orthorhombic KNpRhS3 (space group Cmcm, no. 63) | r2SCAN meta-GGA | electron effective mass me* along the a direction: 1.0 m_0 | electron effective mass along the c axis: 1.4 m_0 | effective mass of electrons along the crystallographic b axis: 19 m_0
Sr4Sn5Ge2 (space group P2/m) | r2SCAN meta-GGA | Ge 4p orbital occupancy per atom: 3.3 | Ge 4p-band center vs. EF (occupied states): -2.89 eV
rhombohedral B6C (space group R-3m, no. 166), T/K = 300 | r2SCAN meta-GGA | frequency at which the normalised accumulated lattice thermal conductivity for 100 nm crystallites reaches 50%: 260 1/cm | frequency at which the normalised accumulated lattice thermal conductivity for 100 nm crystallites reaches 90%: 476 1/cm
rhombohedral Co3GeLiO8 (space group R-3m, no. 166) | r2SCAN meta-GGA | B0: 81 GPa
I4/mmm WSi2(101) on Ibam SiS2(110), fit 3 | r2SCAN+rVV10 (remark: this method failed a lab check: work of separation) | ideal work of separation (W_sep): 0.201 J m⁻²
SrNi2(PO4)2 (space group P-1), (001) surface, ending in Sr over 2 O, from the bulk band edges | r2SCAN+U | conduction band minimum below the vacuum level: 1.1 eV
Ag2BiSbS2Cl4 (space group Amm2) | DD-r2SCANH | strong-absorption onset (α = 10 μm⁻¹): 3.289 eV | R(589 nm): 21.12 % | refractive index at 589 nm: 2.700 | extinction coefficient κ (λ = 589 nm): 0.014 | refractive index at 193 nm: 1.890 | extinction coefficient κ (λ = 193 nm): 1.841
CaY2Se4 (space group Cmcm) | r2SCAN+rVV10 | hole effective mass along [001]: 0.31 m_0 | hole effective mass along b: 1.3 m_0 | mh* (∥ a): 3.0 m_0
orthorhombic Ag2PtSc3 (space group Cmmm, no. 65) | r2SCAN meta-GGA | Sc 3d projected DOS at the Fermi level (states/eV per Sc atom): 0.80 | Pt 5d projected DOS at the Fermi level (states/eV per Pt atom): 0.21 | Ag 4d projected DOS at the Fermi level (states/eV per Ag atom): 0.070
Y5Ru3Ga2 (space group I213) | r2SCAN meta-GGA | bare intraband plasma frequency ħω_p: 1.83 eV | lowest plasmon frequency: 14.16 eV | solar absorptance of an opaque sample: 47 % | daylight transmission at 10 nm thickness: 20 % | mean interband ε″ (800–2500 nm): 29
ScTaO4 (space group I41md), on the lattice of IrTaO4 | DFT (PBEsol) | frequency of the lowest Γ-point optical mode (negative values denote imaginary frequencies): 87.37 1/cm | average electronic part of the relative permittivity: 5.264 | static refractive index n(0) averaged over directions: 2.294 | Δn (ne − no): 0.062
SrBi2O6 (space group P-31m), Sn on Bi's site | r2SCAN with HSE06 band edges | number of unpaired spins in charge state +2: 1
cubic O3Y2 | PBE0 | B0: 149 GPa [observed: bulk modulus = 148.9 GPa (polycrystal, 99.7% dense, ultrasonic)]
cubic Na2Se3Sn2 (space group I2_13, no. 199) | r2SCAN+rVV10 | net magnetization: 0.0 μ_B/atom
cubic Fe16Si7U6 (space group Fm-3m, no. 225) | r2SCAN meta-GGA | U 6d projected DOS at the Fermi level (states/eV per U atom): 0.46 | U 5f projected DOS at the Fermi level (states/eV per U atom): 1.33 | Fe 3d projected DOS at the Fermi level (states/eV per Fe atom): 0.75 | Si 3p projected DOS at the Fermi level (states/eV per Si atom): 0.28
orthorhombic Gd4GeO8 (space group Pnma, no. 62) | r2SCAN meta-GGA | elastic stiffness constant C11: 117 GPa | elastic stiffness constant C12: 88.5 GPa | elastic stiffness constant C13: 107 GPa | elastic stiffness constant C22: 222 GPa | elastic stiffness constant C23: 93.9 GPa | elastic stiffness constant C33: 265 GPa
trigonal CrO9Sr3V2 (space group P-3m1, no. 164) | r2SCAN meta-GGA | average chromium spin moment with its induced spin polarisation included: 2.69 μ_B | average vanadium spin moment with its induced spin polarisation included: 0.35 μ_B
orthorhombic Ga4O7Sr (space group Pmn2_1, no. 31), conduction electrons | r2SCAN + SOC | thermoelectric power at 900 K and a carrier density of 1e+18 cm⁻³: -506 μV K⁻¹ | thermoelectric power at 900 K and a carrier density of 1e+19 cm⁻³: -310 μV K⁻¹ | thermoelectric power at 900 K and a carrier density of 1e+20 cm⁻³: -135 μV K⁻¹
monoclinic CoGe4Pt7 (space group Pm, no. 6), biaxial ε∥ = +3%, (001) plane | DFT (PBEsol) | volume per atom: 15 A^3/atom
trigonal BiCoO6Pd (space group P-31c, no. 163) | r2SCAN+U | density of states at the Fermi level: 0.096 per eV per atom
orthorhombic AlCo3Tc2 (space group Cmmm, no. 65) | r2SCAN meta-GGA | ΔHf: -0.1 eV atom⁻¹
hexagonal Br3Ce(10-10) surface (space group P6_3/m, no. 176), slab thickness = 13.8 Å | r2SCAN meta-GGA | largest local spin magnetic moment μ_spin: 0.984 μ_B
tetragonal Gd2Mo2O7 (space group I4_1/a, no. 88) | r2SCAN+U | heat capacity per unit mass at 300 K: 0.358 J/(g K)
La3Sc2Ga3O12 (space group Ia-3d) | r2SCANh | static εr: 14
hexagonal N2TiW (space group P6_3/mmc, no. 194) | DFT (PBEsol) | density ρ: 11.20 g/cm^3 | decomposition energy ΔEd (compound minus competing phases): 200 meV per atom | density of states at the Fermi level: 0.58 per eV per atom
monoclinic AlCuSTe (space group Cc, no. 9), Si-on-Al substitution (Si_Al) | DD-RSH-CAM | trap level Et − Ev (0/1+): 1.95 eV | trap depth Ec − Et (0/1+): 1.03 eV | trap level Et − Ev (1-/0): 1.96 eV | trap depth Ec − Et (1-/0): 1.02 eV
monoclinic GaOSc3 (space group C2/m, no. 12) | r2SCAN meta-GGA | density of states at the Fermi level: 0.50 per eV per atom
orthorhombic BaO9Ti4 (space group Pmmn, no. 59), conduction electrons | r2SCAN + SOC | peak τ-scaled power factor σS²/τ at 300 K: 7.5 ×10¹⁰ W/(m K² s) | peak τ-scaled power factor σS²/τ at 600 K: 14 ×10¹⁰ W/(m K² s) | peak τ-scaled power factor σS²/τ at 900 K: 19 ×10¹⁰ W/(m K² s)
orthorhombic F3Tl (space group Pnma, no. 62) | r2SCAN meta-GGA | energy separation between the two highest valence bands: 0.00 eV
trigonal Hf2Rh3Zn (space group P-3m1, no. 164) | r2SCAN meta-GGA | 400–700 nm absorption cross section per volume of a sphere in water in the small-particle limit: 13 μm²/μm³ | 700–1350 nm absorption cross section per volume of a sphere in water in the small-particle limit: 6.9 μm²/μm³
anatase TiO2 (space group I41/amd), Al on Ti's site next to a vacancy of O | HSE06 hybrid DFT | pairing energy for Al_Ti× + v_O•• -> (Al_Ti-v_O)•• (> 0 is attractive): 0.27 eV | pairing energy for Al_Ti′ + v_O•• -> (Al_Ti-v_O)• (> 0 is attractive): 0.44 eV
C-type Dy2O3 | r2SCAN meta-GGA | Pugh's ratio B/G: 2.31 | vl: 5.44 km s⁻¹ | transverse speed of sound: 2.85 km s⁻¹ | Debye-averaged speed of sound: 3.19 km s⁻¹ | Debye characteristic temperature: 386 K | κL,min: 1.0 W m-1 K-1 [observed: longitudinal speed of sound = 5.382 km/s (Mn2O3 type, polycrystal, 298 K, resonance), transverse speed of sound = 2.809 km/s (Mn2O3 type, polycrystal, 298 K, resonance), Debye temperature = 377.9 K (Mn2O3 type, polycrystal, 298 K, from elastic constants)]